Calculated properties

- WTaC2 (Pmm2): r²SCAN volume 10.9 Å³ per atom
- Sr2N (R-3m): r²SCAN volume 29.8 Å³ per atom
- Li2CaPb (Fm-3m): r²SCAN volume 21.4 Å³ per atom
- KNaB2S4 (P-1): r²SCAN volume 20.8 Å³ per atom
- alpha-P3N5 (C2/c): HSE06 volume 12.3 Å³ per atom [measured: P3N5 (Imm2): volume = 9.25 Å³/atom (diffraction)]
- WMoCSi (Pmm2): PBEsol volume 12.7 Å³ per atom
- Cs6PdAu4H18 (I4/mmm): r²SCAN+rVV10 volume 18.3 Å³ per atom
- 3C-SiC (F-43m), -2.4% uniaxial strain along [110]: PBEsol volume 10.2 Å³ per atom [measured: unstrained SiC (F-43m): volume = 10.35 Å³/atom (diffraction)]
- GaBP2 (P-4m2), ε_biax = -1.5% in the (001) plane: rSCAN volume 15.5 Å³ per atom
- Tl3AsO4 (P63): r²SCAN volume 21.5 Å³ per atom
- NiSi3P3 (Imm2): r²SCAN volume 17.6 Å³ per atom
- Zr2Cu5 (R-3m): r²SCAN volume 15.0 Å³ per atom